Simulation summary

In the lab, unstrained InP (F-43m) shows a volume of 25.41 Å³/atom (diffraction). At the r2SCAN level, rock-salt InP (Fm-3m) (+2.4% uniaxial strain along [110]) shows a volume of 21.0 Å³ per atom.

At the r2SCAN level, NaPbO<sub>5</sub>As (C2/c) shows a volume of 13.7 Å³ per atom.

At the r2SCAN level, BaCuSn3 (I4mm) shows a volume of 27.0 Å³ per atom.

At the r2SCAN+D3(BJ) level, ordered Ba<sub>0.8</sub>Ca<sub>0.2</sub>Te (R-3m) shows a volume of 40.8 Å³ per atom.

According to r2SCAN+rVV10, FrNdZnSe3 (Cmcm) has a volume of 31.9 Å³ per atom.

At the r2SCAN+U level, CaMn(PO₄)₂ (C2/m, no. 12) shows a volume of 11.6 Å³ per atom.

According to r2SCAN, Sr<sub>5</sub>As<sub>2</sub>S<sub>2</sub> (Pnma) has a volume of 31.4 Å³ per atom.

At the r2SCAN level, AlBe<sub>3</sub>AgCu<sub>5</sub> (P4mm) shows a volume of 11.2 Å³ per atom.

According to MACE-MPA-0+D3(BJ) (machine-learned potential), K₃RbGe₂As₄ (Cm) (under uniaxial strain of -1% in the [100] direction) has a volume of 30.4 Å³ per atom.

According to OFR2, CuPtCo (Imm2) has a volume of 12.5 Å³ per atom.

At the r2SCAN+U level, Co<sub>3</sub>OF<sub>5</sub> (P-1) shows a volume of 11.2 Å³ per atom.

In experiments on NbS (P63/mmc), the volume is 15.42 Å³/atom (diffraction). At the PET-OMat-S (machine-learned potential) level, NbS (niobium monosulfide) (P6<sub>3</sub>/mmc) (hexagonal wurtzite as starting point) shows a volume of 19.0 Å³ per atom.

Experimentally, Tl2TeBr6 (P4/mnc) has a volume of 33.10 Å³/atom (diffraction). According to HSE06+D3, Tl<sub>2</sub>TeBr<sub>6</sub> (P4/mnc) (remark: D3 may have made this false) has a volume of 32.3 Å³ per atom.

At the PBEsol level, Ni<sub>2</sub>TiZrGe<sub>4</sub> (P4mm) (at a pressure of 10 GPa) shows a volume of 14.1 Å³ per atom.

At the PET-MAD-S 1.6 (machine-learned potential) level, Al<sub>2</sub>TiSi<sub>2</sub> (P-3m1) shows a volume of 16.9 Å³ per atom.

At the r2SCAN level, ThBaK<sub>2</sub>O<sub>4</sub> (P2/m) shows a volume of 19.6 Å³ per atom.